DFT results

formula & space group & case & experimental value & theory & remark & result \\
\hline
Mg₂Ni₃Bi & P6₃/mmc & - & - & DFT (r2SCAN) & - & volume 16 Å³/atom \\
thortveitite (Sc₂Si₂O₇) & - & - & density 3.39 g/cm³ & DFT (r2SCAN) & - & density 3.39 g/cm³; energy above competing phases -31 meV/atom; cohesive energy 6.83 eV/atom \\
RbIO₃ & I4̄3m & - & RbIO3 (R3m): optical gap 4.0 eV (at an unstated temperature) & hybrid DFT (HSE06) & - & calculated least direct gap 4.01 eV \\
CaNi₃Mn₄O₈ & R3̄m & - & - & DFT (r2SCAN) & - & largest atomic moment 4.14 μB; magnetisation 0.28 T; lead of parallel spins over the best other order -122 meV per magnetic atom \\
ScY₂GaN₄ & R3̄m & - & - & optB88-vdW & - & hole mass (harmonic mean over directions) 0.588 m_e \\
Pt₅SnGe & P4/mmm & - & - & linear response in PBEsol & - & electron-phonon coupling λ 0.11 \\
alpha-Sn & Fd3̄m & (001) biaxial strain, ε = -3% & Sn (diamond cubic (alpha-Sn), Fd-3m): highest zone-centre phonon 198 cm⁻¹ (film, 300 K, Raman spectroscopy) & GFN1-xTB (tight binding) & without LO-TO splitting & highest zone-center phonon frequency 224 cm-1 \\
BaP₂N₄ & Ima2 & - & - & DD-r2SCANH with spin-orbit coupling & - & calculated band gap 5.2 eV \\
PaB12 & Fm-3m & - & - & DFT (PBEsol) & - & density 5.77 g/cm³; states at Fermi level 0.28 per eV per atom \\
CoTcO3 & R3 & - & - & DFT (r2SCAN) & - & calculated least direct gap 0.47 eV \\
ZrTaC2 & R-3m & - & - & LAK & - & density of states within about 0.2 eV of the Fermi level 0.255 states/eV per atom; mean Fermi velocity 8.176 10⁵ m/s \\
YAg₅ & P6/mmm & - & - & DFT (r2SCAN) & - & density 8.58 g/cm³; states at Fermi level 0.49 per eV per atom \\